Values from experiment

composition	cell volume (lab-measured) [Å³]
LiScO2 (I41/amd, Z = 4, powder X-ray diffraction)	163.3
PbLi (bcc, Pm-3m, 2 atoms per cell, 544 K, X-ray diffraction)	45.55
HfSnS3 (Pnma, Z = 4, diffraction)	468.4
Sr2NCl (R-3m, hexagonal axes, 12 atoms per cell, powder diffraction)	273.7
Zn4B6O13 (I-43m, 46 atoms per cell, 280 K, diffraction)	417.8
Lu2V2O7 (Fd-3m, 88 atoms per cell, powder XRD)	981.2
HgBa2CaCu2O6 (P4/mmm, 12 atoms per cell)	188.8
Ca2MgSi2O7 (akermanite, P-421m, 24 atoms per cell)	307.5
C6H12O3NCl (P21, Z = 2, 90 K, diffraction)	404.1
MnSi (P213, Z = 4)	94.81
CaZrO3 (Pnma, Z = 4)	258.5
BH12C6NO6 (C2221, 104 atoms per cell, 293 K, diffraction)	953.5